Task: estimate the r²SCAN result for tetragonal CoNi3Ga4 (I4/mmm).
Answer: atomic volume 12 Å^3/atom

Q: What does r2SCAN shifted to the HSE06 gap give for LiDyO2 (P21/c) (remark: 4f levels left out)?
A: The direct absorption onset at α = 1 μm⁻¹ is 5.81 eV, the computed excess of the optical onset over the energy gap is 0.20 eV, the direct absorption onset at α = 10 μm⁻¹ is 6.71 eV, the α at 589 nm (direct transitions only) is 0.00 per μm and the ideal solar cell efficiency for a 0.5 μm thick absorber with direct absorption only is 0.0 %.

Task: estimate the r²SCAN result for Ba2ErCu3O6 (P4/mmm) (remark: 4f levels left out; 4f moments left out).
Answer: ∂Eg/∂p 53.3 meV/GPa, computed hydrostatic deformation potential of the gap (dE_g/dlnV) -5.13 eV, computed direct band gap deformation potential ∂Eg,dir/∂ln V -6.53 eV, log-log slope of magnetic moment versus volume 0.01 and incompressibility K 96.3 GPa

Q: What does DD-RSH-CAM give for interstitial H in Na14Cd2O9 (P-3) (remark: further charges may be stable)?
A: The (+/-) defect level above the top of the valence band is 4.73 eV and the (+/-) defect level below the bottom of the conduction band is 0.14 eV.

Q: What does r2SCAN with HSE06 band edges give for W vacancy in Sn5W8O22 (P63/m) (site 12i at 0.06 0.22 0.56, in the growth that favours it most) (remark: further charges may be stable)?
A: The formation energy (charge +4, Fermi level at VBM) is 3.01 eV, the formation energy (charge +3, Fermi level at VBM) is 3.47 eV, the formation energy (charge +2, Fermi level at VBM) is 3.64 eV, the formation energy (charge +1, Fermi level at VBM) is 4.57 eV, the formation energy (charge 0, Fermi level at VBM) is 5.14 eV and the formation energy (charge -1, Fermi level at VBM) is 6.37 eV.

Q: What does r2SCAN with HSE06 band edges give for the point defect Sr_{Ag} in triclinic Ag2CuAsO4 (P1) (Wyckoff 1a (0.17, 0.75, 0.53), at the chemical potential limit that most favors the defect)?
A: The formation energy (charge +1, Fermi level at VBM) is 1.31 eV and the formation energy (charge 0, Fermi level at VBM) is 2.30 eV.

Task: estimate the HSE result for triclinic C6H8AgBF4N4 (P-1).
Answer: computed VBM–CBM gap 4.8 eV

Q: What does r2SCAN+rVV10 give for I41/a CaMoO4(001) on Fm-3m BaTe(100)?
A: The work of separation is 0.656 J m-2, the shortest nearest-neighbor distance across the interface is 2.88 Å and the potential step due to the interface dipole is 0.213 eV.

Q: What does r2SCAN+rVV10 give for Ni3Si(100) [Pm-3m]/Ag3Sn(001) [Pmmn]?
A: The work of separation is 3.22 J m-2, the shortest nearest-neighbor distance across the interface is 2.45 Å and the ΔΦ (film relative to the substrate) is 0.607 eV.

Q: What does HSE give for orthorhombic Ca2CoO3 (Immm)?
A: The computed VBM–CBM gap is 2.4 eV.

Q: What does r2SCAN+rVV10 give for tetragonal Tl2MnSiSe4 (I-42m)?
A: The number of electrons in occupied 6s states per Tl atom is 1.8, the centroid of the occupied Tl 6s PDOS (E_VBM = 0) is -4.48 eV, the number of electrons in occupied 6p states per Tl atom is 1.1, the number of electrons in occupied 3d states per Mn atom is 5.3, the centroid of the occupied Mn 3d PDOS (E_VBM = 0) is -2.67 eV and the number of electrons in occupied 3p states per Si atom is 2.3.

Q: What does HSE give for 4H-BaMnO3?
A: The atomic volume is 13 Å^3/atom.
Experiment gives BaMnO3 (R-3m) a volume of 12.93 Å³/atom (diffraction).

Task: estimate the GGA-PBEsol result for orthorhombic Li2HgSiS2Se2 (Ama2).
Answer: computed VBM–CBM gap 1.3 eV

Task: estimate the HSE result for Te vacancy in CdZnTe2 (Cm) (site 2a at 0.44 0 0.79).
Answer: (2+/0) defect level above the top of the valence band 0.71 eV, (2+/0) defect level below the bottom of the conduction band 1.12 eV, (0/2-) defect level above the top of the valence band 1.69 eV and (0/2-) defect level below the bottom of the conduction band 0.14 eV

Task: estimate the HSE result for tetragonal AgBSe2 (I-42d).
Answer: computed VBM–CBM gap 2.6 eV

Task: estimate the r²SCAN result for PbSeO3 (P21/m).
Answer: maximum polar LO phonon wavenumber 814 cm⁻¹